Calculated properties

| Formula | Space group | Case | Theory | Remark | Average volume per atom [A^3/atom] | experimental value |
|---|---|---|---|---|---|---|
| SrY₂Ni₄Ga₂ | C2/m, No. 12 | - | DFT-r2SCAN | - | 19 | - |
| Ge₂Se₃ | R3̄m, No. 166 | - | r2SCAN+rVV10 | - | 22 | - |
| Hf3ZrO8 | Amm2 | - | DFT-r2SCAN | - | 11 | - |
| CH₃SiNO | Pnma, No. 62 | biaxial ε∥ = -1%, (001) plane | r2SCAN+D3(BJ) | - | 12 | - |
| Ag₂ReCl₆ | R3̄, No. 148 | - | r2SCAN+rVV10 | - | 22 | volume = 23.19 Å³/atom (293 K, diffraction) |
| YCd2PO6 | R-3 | - | MACE-MPA-0 (machine-learned potential) | - | 12 | - |
| CaMg₅Rh₂ | Immm, No. 71 | - | DFT-r2SCAN | - | 21 | - |
| Y₁₂Co₅Al | Immm, No. 71 | - | DFT-r2SCAN | - | 25 | - |
| Cd₄HgS₄Te | Imm2, No. 44 | biaxial ε∥ = -2%, (001) plane | PET-OMat-S (machine-learned potential) | - | 28 | - |
| CrFe₂Pt | I4̄m2, No. 119 | - | DFT-r2SCAN | doubtful | 13 | - |
| NdPdGa6 | P4/mmm | - | optPBE-vdW | - | 20 | - |
| Ni₂Mn₃O₈ | C2/m, No. 12 | - | r2SCAN+U | - | 10 | - |
| PbTcO4I | C2/m | - | r2SCAN+rVV10 | - | 23 | - |
| ScCu₄In | F4̄3m, No. 216 | - | PET-OMat-S (machine-learned potential) | - | 15 | - |
| Pb₆Zr₅Se₁₆ | C2/m, No. 12 | - | rev-vdW-DF2 | - | 27 | - |
| Ga₂Se₃ | Cm, No. 8 | - | DFT-HSE06 | - | 28 | Ga2Se3 (Cc): volume = 24.56 Å³/atom (diffraction) |
| CaCu5-type LaCo₅ | P6/mmm, No. 191 | - | revTPSS | - | 14 | volume = 14.96 Å³/atom (diffraction) |
| Sc6Ru4Ir | Imm2 | - | DFT-r2SCAN | - | 18 | - |
| hollandite KV₄O₈ | - | - | DFT-r2SCAN | - | 11 | volume = 11.13 Å³/atom (diffraction) |
| C₂O | Cmcm, No. 63 | - | r2SCAN+D4 | - | 7 | - |
| (H₅O₂)(BF₄) | P2₁/c, No. 14 | - | r2SCAN+rVV10 | - | 9 | volume = 9.41 Å³/atom (diffraction) |
| C14 Laves phase Mg₂Cu₃Si | - | - | DFT-r2SCAN | - | 14 | - |
| Ca₄HgSn₂ | R3̄m, No. 166 | - | DFT-r2SCAN | - | 31 | - |
| Mo₃Ir₅ | Amm2, No. 38 | - | DFT-r2SCAN | - | 15 | - |
| RbKTl2Au4Te4 | C2/m | - | DFT-PBEsol | - | 30 | - |
| Sr₂CuZnO₄ | P4/mmm, No. 123 | - | DFT-HSE06 | - | 16 | - |
| V₄CN₃ | P2/m, No. 10 | - | DFT-HSE06 | - | 8 | - |
| In3S4 | P-3m1 | - | DFT-r2SCAN | - | 26 | In3S4 (Fd-3m): volume = 22.02 Å³/atom (diffraction) |
| DyFe₂Al | P3̄m1, No. 164 | - | DFT-r2SCAN | - | 17 | - |
| ErCuPb | P6₃mc, No. 186 | - | DFT-r2SCAN | - | 22 | - |
| Magnéli phase V₆O₁₁ | - | - | r2SCAN+U | - | 10 | volume = 10.00 Å³/atom (diffraction) |
| L10 NiPd | P4/mmm | - | DFT-r2SCAN | - | 13 | - |